rhombohedral Sc3In3TiSe8 (space group #166); MACE-MPA-0 (machine-learned potential); shear modulus (Hill average) 21.89 GPa; Young's modulus (Hill average) 53.06 GPa; elastic constant C11 70.02 GPa; elastic constant C12 12.42 GPa; elastic constant C13 14.00 GPa; elastic constant C33 56.16 GPa
monoclinic Ba2CN2Br2 (space group #12); PBEsol; shear modulus (Hill average) 11.03 GPa; Young's modulus (Hill average) 30.05 GPa; Poisson's ratio (Hill average) 0.363; longitudinal speed of sound in a polycrystal 3.423 km/s; transverse speed of sound in a polycrystal 1.589 km/s
tetragonal RuTiTaO6 (space group #102); PET-OMat-S (machine-learned potential); shear modulus (Hill average) 97.44 GPa; Young's modulus (Hill average) 253.1 GPa; elastic constant C11 286.0 GPa; elastic constant C12 189.2 GPa; elastic constant C13 151.0 GPa; elastic constant C33 334.4 GPa
LiGeBiSe3 (space group P3m1); MACE-MPA-0 (machine-learned potential); shear modulus (Hill average) 14.66 GPa; Young's modulus (Hill average) 38.73 GPa; elastic constant C11 69.67 GPa; elastic constant C12 29.98 GPa; elastic constant C13 22.46 GPa; elastic constant C33 45.24 GPa
hcp Ni (space group #194); MEAM (force field); shear modulus (Hill average) 94.71 GPa; Young's modulus (Hill average) 243.1 GPa; elastic constant C11 335.0 GPa; elastic constant C12 139.3 GPa; elastic constant C13 92.13 GPa; elastic constant C33 367.1 GPa; vs observed: Ni (Fm-3m): shear modulus 80 GPa, Young's modulus 210 GPa (approximate)
cubic Nb6MnTl (space group #200); PET-OMat-S (machine-learned potential); shear modulus (Hill average) 31.89 GPa; Young's modulus (Hill average) 90.47 GPa; elastic constant C11 328.1 GPa; elastic constant C12 114.0 GPa; elastic constant C44 9.65 GPa; Poisson's ratio (Hill average) 0.419
hexagonal BaPdSn (space group #194); MACE-MPA-0 (machine-learned potential); shear modulus (Hill average) 6.24 GPa; Young's modulus (Hill average) 17.73 GPa; elastic constant C11 60.27 GPa; elastic constant C12 58.82 GPa; elastic constant C13 16.98 GPa; elastic constant C33 46.31 GPa
ReFeAl (space group I4mm); SevenNet-l3i5 (machine-learned potential) (remark: doubtful: it relaxed to a cell whose proportions differ from the given one's by over 8%); shear modulus (Hill average) 56.89 GPa; Young's modulus (Hill average) 150.9 GPa; elastic constant C11 180.5 GPa; elastic constant C12 90.33 GPa; elastic constant C13 193.9 GPa; elastic constant C33 357.5 GPa
Al5P2Sb3 (space group Imm2); PET-OMat-S (machine-learned potential); shear modulus (Hill average) 34.00 GPa; Young's modulus (Hill average) 85.63 GPa; highest zone-centre vibration of the computed cell 410.2 cm⁻¹; Poisson's ratio (Hill average) 0.259; Vickers hardness (empirical estimate) 5.134 GPa; longitudinal speed of sound in a polycrystal 5.401 km/s
tetragonal Ca2CdZnTe4 (space group #82); PET-OMAD-S (machine-learned potential); shear modulus (Hill average) 5.60 GPa; Young's modulus (Hill average) 15.91 GPa; elastic constant C11 44.32 GPa; elastic constant C12 31.29 GPa; elastic constant C13 30.18 GPa; elastic constant C33 31.94 GPa
tetragonal IrCoSi (space group #129); SevenNet-l3i5 (machine-learned potential); shear modulus (Hill average) 56.81 GPa; Young's modulus (Hill average) 160.1 GPa; elastic constant C11 319.5 GPa; elastic constant C12 254.3 GPa; elastic constant C13 269.1 GPa; elastic constant C33 465.7 GPa
tetragonal YScN2 (space group #123), 3 + 3 superlattice; PBEsol; shear modulus (Hill average) 139.2 GPa; Young's modulus (Hill average) 333.4 GPa; Poisson's ratio (Hill average) 0.198; longitudinal speed of sound in a polycrystal 8.403 km/s; transverse speed of sound in a polycrystal 5.158 km/s; elastic Debye temperature 723.7 K
Ba2LaBiO6 (space group R-3); MACE-MPA-0 (machine-learned potential) (remark: doubtful: the cell is unstable against strain in DFT); shear modulus (Hill average) 39.35 GPa; Young's modulus (Hill average) 104.8 GPa; elastic constant C11 170.3 GPa; elastic constant C12 88.15 GPa; elastic constant C13 69.59 GPa; elastic constant C33 144.2 GPa
t-HfO2, at 7.5 GPa; PBEsol; shear modulus (Hill average) 100.8 GPa; Young's modulus (Hill average) 265.9 GPa; elastic constant C11 449.1 GPa; elastic constant C12 275.7 GPa; elastic constant C13 97.54 GPa; vs observed: HfO2 (P21/c) at ambient pressure: shear modulus 109.2 GPa (powder, sonic resonance at room temperature); HfO2 (phase not stated) at ambient pressure: Young's modulus 220 GPa
tetragonal Cd2Hg2ZnS5 (space group #119); Stillinger-Weber (force field); shear modulus (Hill average) 27.07 GPa; Young's modulus (Hill average) 71.78 GPa; elastic constant C11 118.7 GPa; elastic constant C12 38.94 GPa; elastic constant C13 50.87 GPa; elastic constant C33 99.73 GPa
chalcopyrite MgSiN2 (space group #122); PBEsol; shear modulus (Hill average) 96.57 GPa; Young's modulus (Hill average) 245.8 GPa; elastic constant C11 312.1 GPa; elastic constant C12 97.82 GPa; elastic constant C13 156.8 GPa; vs observed: MgSiN2 (Pna21): shear modulus 113 GPa (powder), Young's modulus 281 GPa (ceramic)
orthorhombic Sc6AsPS4 (space group #59), 2 + 2 superlattice; PET-OMat-S (machine-learned potential); shear modulus (Hill average) 55.26 GPa; Young's modulus (Hill average) 138.7 GPa; Poisson's ratio (Hill average) 0.255; longitudinal speed of sound in a polycrystal 6.674 km/s; transverse speed of sound in a polycrystal 3.826 km/s; elastic Debye temperature 478.7 K
NbCoSi (space group R-3m); r2SCAN; shear modulus (Hill average) 86.60 GPa; Young's modulus (Hill average) 224.8 GPa; elastic constant C11 300.1 GPa; elastic constant C12 126.4 GPa; elastic constant C13 128.8 GPa
orthorhombic TiRhP (space group #62); PET-OMat-S (machine-learned potential); shear modulus (Hill average) 89.12 GPa; Young's modulus (Hill average) 233.2 GPa; Poisson's ratio (Hill average) 0.308; longitudinal speed of sound in a polycrystal 6.653 km/s; transverse speed of sound in a polycrystal 3.504 km/s; elastic Debye temperature 485.6 K
monoclinic AgCuGa2S2Te2 (space group #5); SevenNet-l3i5 (machine-learned potential); shear modulus (Hill average) 16.99 GPa; Young's modulus (Hill average) 45.88 GPa; highest zone-centre vibration of the computed cell 288.9 cm⁻¹; Poisson's ratio (Hill average) 0.351; longitudinal speed of sound in a polycrystal 3.756 km/s; transverse speed of sound in a polycrystal 1.801 km/s
tetragonal MgAgCu2 (space group #139); EAM (force field); shear modulus (Hill average) 28.14 GPa; Young's modulus (Hill average) 77.54 GPa; elastic constant C11 129.2 GPa; elastic constant C12 91.65 GPa; elastic constant C13 98.85 GPa; elastic constant C33 115.5 GPa
tetragonal CaMgS2 (space group #123); PET-MAD-S 1.6 (machine-learned potential); shear modulus (Hill average) 46.35 GPa; Young's modulus (Hill average) 113.2 GPa; elastic constant C11 128.2 GPa; elastic constant C12 43.48 GPa; elastic constant C13 30.62 GPa; elastic constant C33 142.2 GPa
rhombohedral Ag4SrP2 (space group #166); PET-OMat-S (machine-learned potential); shear modulus (Hill average) 21.73 GPa; Young's modulus (Hill average) 58.77 GPa; elastic constant C11 117.2 GPa; elastic constant C12 63.61 GPa; elastic constant C13 37.20 GPa; elastic constant C33 96.81 GPa
rhombohedral Sc2FeCo3 (space group #166); r2SCAN (remark: doubtful); shear modulus (Hill average) 42.12 GPa; Young's modulus (Hill average) 114.7 GPa; elastic constant C11 212.9 GPa; elastic constant C12 109.3 GPa; elastic constant C13 90.78 GPa; elastic constant C33 231.8 GPa